Simulation summary

r2SCAN+rVV10 predicts that monoclinic CaGeSe₂ (Pm) has an electron effective mass along the b axis of 0.21 m_e, an electron effective mass along a direction 5° from [100] of 0.24 m_e and a m_e* at 5° from the ab-plane normal of 1.2 m_e.
DFT-PBEsol gives Pd4ZnO8 (R-3m) an average volume per atom of 12.4 A^3/atom.
r2SCAN+rVV10 predicts that P63/mmc Os(0001) on Pm-3m LuPd(111) has a work of interfacial separation of 3.55 J/m^2, a shortest nearest-neighbor distance across the interface of 2.73 Å and a contact potential difference of 1.49 eV.
vdW-DF3-opt1 gives tetragonal Y₂Ag (I4/mcm) (remark: without LO-TO splitting) a maximum zone-center phonon frequency (no LO-TO splitting) of 141 cm⁻¹.
DFT-r2SCAN predicts that monoclinic BaCa₂F₇ (C2/m) has a Curie point of 5.2 K, a magnetic transition temperature from mean-field theory (MFT) of 7.3 K, a Curie–Weiss θ of 7.3 K, a magnon band width of 7.6 meV, a spin-wave exchange stiffness D of 17 meV Å² and an exchange stiffness of 0.05 pJ/m.
DFT-r2SCAN gives orthorhombic Ba₂CuGe₃ (Fmmm) a Ba 5d partial density of states at the Fermi level per eV per Ba atom of 0.18, a Cu 3d partial density of states at the Fermi level per eV per Cu atom of 0.026, a Ge 4s partial density of states at the Fermi level per eV per Ge atom of 0.005 and a Ge 4p partial density of states at the Fermi level per eV per Ge atom of 0.14.
DFT-r2SCAN gives monoclinic Sc₄Ta₂Al₃C₃ (C2/c) a shortest Ta–C distance of 2.12 Å, a shortest Sc–C distance of 2.30 Å and a nearest-neighbour spacing d(Al–Al) of 2.76 Å.
r2SCAN + spin-orbit coupling predicts that rhombohedral LaAgSeS (R3̄m) has a valence-band spin splitting of 0.00 meV, a linear spin-splitting coefficient for holes of 0.00 eV Å, an energy separation of the spin-split conduction bands of 0.00 meV and a linear spin-splitting coefficient of the conduction band of 0.00 eV Å.
DFT-r2SCAN predicts that orthorhombic SrRuGa₄ (Pmma) has a spectral position of the reflectivity minimum of 670 nm and a reflectance at the dip of 47 %.
r2SCAN+rVV10 gives orthorhombic SrCa₃Pd (Pmn2₁) an unscreened Drude plasma energy of 2.16 eV, a smallest principal Drude plasma energy ħω_p of 1.99 eV, a lowest bulk plasmon energy of 8.82 eV, a −ε_1/ε_2 at 633 nm of 1.8, a solar absorptance α_s (opaque) of 28 % and a visible light transmittance of a 10 nm film of 61 %.
DFT-r2SCAN predicts that Hf2AuAl2 (C2/m) has a N(E_F) including spin-orbit coupling of 0.37 per eV per atom.
r2SCAN+rVV10 predicts that hexagonal SnZnO₂ (P6₃mc) has a m_h* (harmonic average over directions) of 0.805 m_e.
evGW@r2SCAN gives hexagonal BaGe₃O₄ (P6̄2c) (+2.4% biaxial strain in the (10-10) plane) a calculated smallest direct gap of 3.857 eV.
r2SCANh gives double perovskite Ca₃WO₆ an average volume per atom of 12.8 A^3/atom. In the lab, it shows a volume of 12.91 Å³/atom (diffraction).
DFT (LDA) predicts that monoclinic GaCl₂Br (C2/m) (remark: without LO-TO splitting) has a maximum zone-center phonon frequency (no LO-TO splitting) of 434 cm⁻¹.
DFT-r2SCAN predicts that YPt2B2C (I4/mmm) has a high-frequency edge of the phonon DOS of 1373 cm⁻¹, an arithmetic mean of the phonon frequencies of 333 cm⁻¹, a Debye temperature Θ_D based on the mean phonon frequency ⟨ω⟩ of 639 K, a width of the largest phonon bandgap of 419 cm⁻¹, a phonon zero-point energy E_ZP of 61.9 meV atom⁻¹ and a c_V(298 K) of 0.233 J/g·K.
r2SCAN with HSE06 band edges gives substitutional N on the S site in lapieite (CuNiSbS₃) (site 4a at 0.21 0.13 0.91, in the growth that favours it most) a formation energy (charge +1, Fermi level at VBM) of 3.08 eV and a formation energy (charge -1, Fermi level at VBM) of 3.40 eV.
DFT-r2SCAN gives tetragonal Ca₄GeSb (P4/mmm) a density of states at the Fermi energy of 0.45 per eV per atom.
DFT-r2SCAN predicts that La3Ga3Ge2 (Cmcm) has a spectral position of the reflectivity minimum of 540 nm and a reflectance at the dip of 45 %.
vdW-DF-cx predicts that monoclinic CaH₄O₂Br₂ (C2/m) has a ΔH_f of -1.54 eV per atom.
HSE06+D3 predicts that orthorhombic PoSe₂ (Pbca) has an average volume per atom of 30.3 A^3/atom.
DFT-r2SCAN gives hexagonal Zr₄InC₃ (P6₃/mmc) a net magnetization of 0.00 μB per atom.
DFT-HSE06 predicts that the S 2p3/2 XPS peak of rhombohedral Bi₂GeS₄ (R3̄m) has a binding energy with respect to the top of the valence band of 160.30 eV.
AMSET without the carriers' screening of phonons (r2SCAN's bands fitted to HSE06's, with spin-orbit coupling) predicts that CuAgAsP3 (P21/c) (temperature: 600, bands: hse06, carriers: holes, doping: 19) has an AMSET thermopower at 600 K for 10¹⁹ cm⁻³ hole doping of 371 μV/K, a doping-optimised p-type AMSET power factor along the most favourable axis at 600 K of 90.4 μW/(cm K²) and a best-to-worst-axis S²σ ratio at 600 K from AMSET, at the hole concentration that maximises the best-axis S²σ of 3.1.